CaO in P63/mmc
functional: PET-OMat-S (machine-learned potential)
lattice thermal conductivity at room temperature, averaged over x, y and z: 14.02 W m⁻¹ K⁻¹
basal-plane (⊥ c) lattice thermal conductivity at room temperature: 13.30 W m⁻¹ K⁻¹
c-axis lattice thermal conductivity at room temperature: 15.46 W m⁻¹ K⁻¹
average κ_L at room temperature (isotopically pure): 14.35 W m⁻¹ K⁻¹
expt.: CaO (Fm-3m): thermal conductivity = 30 W/(m K) (300 K), thermal conductivity = 14 W/(m K) (ceramic, pore-free)